First-principles data

## NaBiO₃ (sodium bismuthate(V)) (Pnma)
G0W0@r²SCAN (with r²SCAN's spin-orbit coupling added) results
calculated spin-orbit-corrected G0W0 minimum direct gap: 1.57 eV
calculated offset of the smallest direct gap above the band gap in G0W0 with SOC: 0.00 eV

## Pd(NO₃)₂ (palladium dinitrate) (P2₁/c)
r²SCAN+rVV10 results
frequency of the highest phonon mode: 1575 cm-1
highest longitudinal-optic mode frequency at the Brillouin zone centre: 1572 cm-1
centroid of the phonon DOS: 571 cm-1
Debye temperature θ_D from the average phonon frequency: 1095 K
largest gap in the vibrational density of states (VDOS): 300 cm-1
zero-point energy (ZPE): 106.2 meV/atom

## film of Au(001) on ZrO₂(111) (baddeleyite structure)
r²SCAN+rVV10 results
interfacial distance: 2.02 angstrom

## Cu2ZnSnTe3Se (Cm), electrons
r²SCAN + SOC results
remark: The undoped crystal's own electrons and holes change the coefficient by 10 μV/K or more up to 10¹⁹ per cm³ at 300 K, up to 10²⁰ at 600 K and up to 10²⁰ at 900 K, and the second set's often at heavier doping and lower temperature too. Those values, of which some even have their sign reversed, hang on the overlap, and on giving electrons and holes the same relaxation time. r2SCAN can close a real gap. HSE06 gives these bands a gap of 0.27 eV
(S²σ/τ)_max at T = 300 K: 2.8 ×10¹⁰ W/(m K² s)
(S²σ/τ)_max at T = 600 K: 10 ×10¹⁰ W/(m K² s)
(S²σ/τ)_max at T = 900 K: 19 ×10¹⁰ W/(m K² s)

## TaNO (C2/m), -1.6% biaxial strain in the (001) plane
r2SCAN results
largest Ta–ligand distance in the first coordination shell: 2.288 angstrom
relative change in the (001) interplanar spacing: 1.022 %

## trigonal La₂O₂S(0001)/trigonal Ge₂Sb₂Te₅(0001) junction
r²SCAN+rVV10 results
W_sep: 0.43 J m⁻²
minimum atom–atom distance between film and substrate: 3.53 angstrom
interface dipole potential: -0.17 eV

## Pb3HgSn2Te6 (Amm2)
r2SCAN results
calculated density: 7.658 g/cm3
nearest-neighbor distance averaged over all atoms: 3.178 angstrom
a: 6.396 angstrom
cell length b: 6.395 angstrom
lattice parameter c: 19.35 angstrom
mean distance between the mercury site and the 6 closest atoms: 3.213 angstrom

## FrRb₂HgF₆ (P2₁/c)
r2SCAN results
absolute local spin moment on Hg including SOC: 0.33 μ_B

## D019 MoIr₃
r2SCAN results
intrinsic resistivity at 300 K: 14.9 μΩ cm

## SrGa₂H₂ (P-3m1)
PBEsol results
ΔH_f: -0.47 eV per atom

## InTe (indium(II) telluride) (P-6m2)
r²SCAN+rVV10 results
net magnetization: 0.00 μB/atom

## TlHBr₂ (I4/mcm)
r²SCAN+rVV10 results
cell volume per atom: 26.8 Å³/atom

## non-crystalline germanium-arsenic-tellurium-sulfur (30 at.% Ge, 21 at.% As, 27 at.% Te and 22 at.% S)
r²SCAN with HSE06's shift results
remark: a learned potential made the glass
refractive index at 1550 nm: 3.470

## Cs₂Hg₂I₄Br₂·H₂O (Pc)
r²SCAN+rVV10 results
cell volume per atom: 33.0 Å³/atom
measured: volume 34.30 Å³/atom (296 K, diffraction)

## Pnma SrRuO3(100) on P213 ZrOS(110)
r²SCAN+rVV10 with HSE06 band edges results
remark: this method failed a lab check: a barrier's change between two metals on one substrate
barrier height Φ_Bn: 2.24 eV
barrier height Φ_Bp: 1.24 eV

## rhombohedral lithium metatantalate, V(O)[0], net charge 0
RPA+ on r²SCAN's orbitals results
remark: this method missed its lab check
ΔE_f referenced to half a gas-phase O₂ molecule: 6.87 eV

## YScAu6 (C2/m)
r2SCAN results
⟨V_Bader⟩(Y): 13.7 Å³
⟨V_Bader⟩(Sc): 10.4 Å³
⟨V_Bader⟩(Au): 21.2 Å³

## MgCrTi(PO₄)₃ (R3c)
r²SCAN+U results
⟨V_Bader⟩(Mg): 5.2 Å³
⟨V_Bader⟩(Cr): 7.5 Å³
⟨V_Bader⟩(Ti): 6.8 Å³
⟨V_Bader⟩(P): 2.8 Å³
⟨V_Bader⟩(O): 15.3 Å³

## güggenite (MgCu₂O₃), uniaxially strained by +1% along [100]
r2SCAN results
largest Cu–ligand distance in the first coordination shell: 2.040 angstrom
average strain perpendicular to the loading direction: -0.333 %

## Sr₄As₂O (I4/mmm), Hᵢ
the study of a defect (r²SCAN, against HSE06's band edges) results
ΔH_f of the defect at E_F = E_VBM + E_g/2 in its most favorable growth limit: 1.24 eV

## TaY on amorphous Al2O3
r2SCAN results
remark: a learned potential made the glass
workfunction of the detached gate metal: 2.926 eV
unrelaxed interfacial separation energy per unit area: 3.197 J m⁻²

## TiPd₄Al₅ (P4/mmm), T = 300 K
r2SCAN results
remark: metallic, and in good metals electrons carry most of the heat; the lattice part leaves out scattering by electrons, so may be too high
lattice contribution to the thermal conductivity parallel to a: 4.6 W/m-K
κ_L,b: 4.6 W/m-K
c-axis lattice thermal conductivity: 2.5 W/m-K

## ordered CuScS₀.₅Te₁.₅ (C2), +1% biaxial strain parallel to (100)
PBEsol results
cell volume per atom: 22.5 Å³/atom

## C₆H₁₂N₂O₈ (P-1), pressure: 6 GPa
HSE06+BSE results
binding energy of the lowest zero-momentum exciton: 2.997 eV